First-principles data

Calculations on Rh2Te3 (space group R-3) with PBEsol, fully quasi-harmonic yield a full-QHA αV/3 at 300 K (PBEsol) of 6.7 10⁻⁶/K.
Calculations on δ-YH2 (space group Fm-3m) with PBEsol, fully quasi-harmonic yield a full-QHA αV/3 at 300 K (PBEsol) of 7.1 10⁻⁶/K.
With DFT (PBEsol), we obtain for MgZnMo3N5 (space group P3m1) a full-QHA αV/3 at 300 K (PBEsol) of 6.9 10⁻⁶/K and a fraction of the positive thermal expansion canceled by negative-Grüneisen modes at 300 K (PBEsol) of 0.0 %.
Calculations on β-BeO with PBEsol, fully quasi-harmonic yield a full-QHA αV/3 at 300 K (PBEsol) of 4.7 10⁻⁶/K. When BeO (zincite (ZnO) type, P63mc) is measured, the linear thermal expansion coefficient is 8 10⁻⁶/K (298 to 573 K).
Calculations on RaZrO3 (space group Pm-3m) with PBEsol, fully quasi-harmonic yield a full-QHA αV/3 at 300 K (PBEsol) of 7.4 10⁻⁶/K.
Calculations on Zr5AlSn3 (space group P6_3/mcm) with DFT (PBEsol) yield a full-QHA αV/3 at 300 K (PBEsol) of 9.1 10⁻⁶/K and a fraction of the positive thermal expansion canceled by negative-Grüneisen modes at 300 K (PBEsol) of 0.0 %.
Calculations on SrMgTl2 (space group Fm-3m) with DFT (PBEsol) yield a full-QHA αV/3 at 300 K (PBEsol) of 28.5 10⁻⁶/K and a fraction of the positive thermal expansion canceled by negative-Grüneisen modes at 300 K (PBEsol) of 0.0 %.
Calculations on NbNi2Be3 (space group P6/mmm) with DFT (PBEsol) yield a full-QHA αV/3 at 300 K (PBEsol) of 8.4 10⁻⁶/K and a degree of cancellation of the positive part of the thermal expansion by negative-γ phonon modes at 300 K with the PBEsol functional of 0.0 %.
With DFT (PBEsol), we obtain for BaAu2 (space group P6/mmm) a full-QHA αV/3 at 300 K (PBEsol) of 15.7 10⁻⁶/K, a fraction of the positive thermal expansion canceled by negative-Grüneisen modes at 300 K (PBEsol) of 10 % and a PBEsol-calculated average linear TEC mismatch with a 21 × 10⁻⁶ K⁻¹ target at T = 300 K of 6.6 10⁻⁶/K.
Calculations on CaMgTl2 (space group Fm-3m) with DFT (PBEsol) yield a full-QHA αV/3 at 300 K (PBEsol) of 27.9 10⁻⁶/K, a fraction of the positive thermal expansion canceled by negative-Grüneisen modes at 300 K (PBEsol) of 0.0 % and an isentropic temperature-pressure coefficient (PBEsol, 300 K) of 13.3 K/GPa.
Calculations on LaFePO (space group P4/nmm) with PBEsol, fully quasi-harmonic yield a full-QHA αV/3 at 300 K (PBEsol) of 7.5 10⁻⁶/K.
Calculations on HgTl3Bi (space group I4mm) with DFT (PBEsol) yield a full-QHA αV/3 at 300 K (PBEsol) of 54.9 10⁻⁶/K, a fraction of the positive thermal expansion canceled by negative-Grüneisen modes at 300 K (PBEsol) of 0.0 % and an isentropic temperature-pressure coefficient (PBEsol, 300 K) of 20.5 K/GPa.
Calculations on Rh3Te4 (space group C2/m) with PBEsol, fully quasi-harmonic yield a full-QHA αV/3 at 300 K (PBEsol) of 9.3 10⁻⁶/K.
With PBEsol, fully quasi-harmonic, we obtain for LaTbC4 (space group C2/m) a full-QHA αV/3 at 300 K (PBEsol) of 9.9 10⁻⁶/K.
Calculations on Y2Ir5B4 (space group Fmmm) with DFT (PBEsol) yield a full-QHA αV/3 at 300 K (PBEsol) of 6.3 10⁻⁶/K and a fraction of the positive thermal expansion canceled by negative-Grüneisen modes at 300 K (PBEsol) of 0.0 %.
Calculations on Mg13TlPb5 (space group P3m1) with DFT (PBEsol) yield a full-QHA αV/3 at 300 K (PBEsol) of 26.6 10⁻⁶/K and a fraction of the positive thermal expansion canceled by negative-Grüneisen modes at 300 K (PBEsol) of 0.0 %.
Calculations on NdRh3B (space group Pm-3m) with DFT (PBEsol) yield a full-QHA αV/3 at 300 K (PBEsol) of 8.5 10⁻⁶/K, a fraction of the positive thermal expansion canceled by negative-Grüneisen modes at 300 K (PBEsol) of 0.0 % and a magnitude of the average linear CTE at 300 K from PBEsol of 8.1 10⁻⁶/K.
With PBEsol, fully quasi-harmonic, we obtain for HoIn3 (space group Pm-3m) a full-QHA αV/3 at 300 K (PBEsol) of 19.7 10⁻⁶/K.
Calculations on Ti2NbAl (space group Fm-3m) with PBEsol, fully quasi-harmonic yield a full-QHA αV/3 at 300 K (PBEsol) of 8.3 10⁻⁶/K.
With DFT (PBEsol), we obtain for Li4Ti11B6O12 (space group P321) a full-QHA αV/3 at 300 K (PBEsol) of 9.2 10⁻⁶/K and a degree of cancellation of the positive part of the thermal expansion by negative-γ phonon modes at 300 K with the PBEsol functional of 0.0 %.
Calculations on calcite-type CdCO3 with DFT (PBEsol) yield a full-QHA αV/3 at 300 K (PBEsol) of 8.6 10⁻⁶/K and a degree of cancellation of the positive part of the thermal expansion by negative-γ phonon modes at 300 K with the PBEsol functional of 6 %. As measured, it has a linear thermal expansion coefficient of 22.7 10⁻⁶/K (otavite, along c, 293 to 593 K).
Calculations on BaTa2O6 (space group Pbam) with DFT (PBEsol) yield a full-QHA αV/3 at 300 K (PBEsol) of 7.6 10⁻⁶/K, a fraction of the positive thermal expansion canceled by negative-Grüneisen modes at 300 K (PBEsol) of 3 % and an isochoric thermal pressure coefficient γV (PBEsol, 300 to 1000 K) of 2.92 MPa/K.
Calculations on KLaO2 (space group Fd-3m) with DFT (PBEsol) yield a full-QHA αV/3 at 300 K (PBEsol) of 14.7 10⁻⁶/K and a fraction of the positive thermal expansion canceled by negative-Grüneisen modes at 300 K (PBEsol) of 2 %.
Calculations on Zr5Sb3P (space group P63/mcm) with DFT (PBEsol) yield a full-QHA αV/3 at 300 K (PBEsol) of 10.8 10⁻⁶/K and a fraction of the positive thermal expansion canceled by negative-Grüneisen modes at 300 K (PBEsol) of 0.0 %.
Calculations on ε-ZrH2 (space group I4/mmm) with PBEsol, fully quasi-harmonic yield a full-QHA αV/3 at 300 K (PBEsol) of 6.3 10⁻⁶/K. Experimentally, ZrH2 (I4/mmm) has a linear thermal expansion coefficient of 9.3 10⁻⁶/K (polycrystal, 297 to 573 K, X-ray diffraction).
With DFT (PBEsol), we obtain for Zr2SnC MAX phase a full-QHA αV/3 at 300 K (PBEsol) of 7.6 10⁻⁶/K, a fraction of the positive thermal expansion canceled by negative-Grüneisen modes at 300 K (PBEsol) of 0.0 % and a PBEsol thermal expansion mismatch with 8 × 10⁻⁶/K (average linear coefficient from 300 to 1000 K) of 0.2 10⁻⁶/K. When it is measured, the linear thermal expansion coefficient is 8.3 10⁻⁶/K (211 MAX phase, polycrystal, dilatometry).
Calculations on DyPtGa (space group Pnma) with DFT (PBEsol) yield a full-QHA αV/3 at 300 K (PBEsol) of 12.1 10⁻⁶/K and a degree of cancellation of the positive part of the thermal expansion by negative-γ phonon modes at 300 K with the PBEsol functional of 0.0 %.
Calculations on Ti5Si3N (space group P6_3/mcm) with DFT (PBEsol) yield a full-QHA αV/3 at 300 K (PBEsol) of 8.4 10⁻⁶/K and a fraction of the positive thermal expansion canceled by negative-Grüneisen modes at 300 K (PBEsol) of 0.0 %.
With DFT (PBEsol), we obtain for Li2B4O7 (space group I4_1cd) a full-QHA αV/3 at 300 K (PBEsol) of -1.5 10⁻⁶/K and a degree of cancellation of the positive part of the thermal expansion by negative-γ phonon modes at 300 K with the PBEsol functional of 134 %. Experiment gives Li2B4O7 (I41cd) a linear thermal expansion coefficient of 11 10⁻⁶/K (single crystal, along a, 293 to 308 K).
With PBEsol, fully quasi-harmonic, we obtain for NdAlSi (space group I4_1md) a full-QHA αV/3 at 300 K (PBEsol) of 10.1 10⁻⁶/K.
With PBEsol, fully quasi-harmonic, we obtain for BaPbAu4S4 (space group C2) a full-QHA αV/3 at 300 K (PBEsol) of 15.2 10⁻⁶/K.
With PBEsol, fully quasi-harmonic, we obtain for Ta3BN (space group Pnma) a full-QHA αV/3 at 300 K (PBEsol) of 5.3 10⁻⁶/K.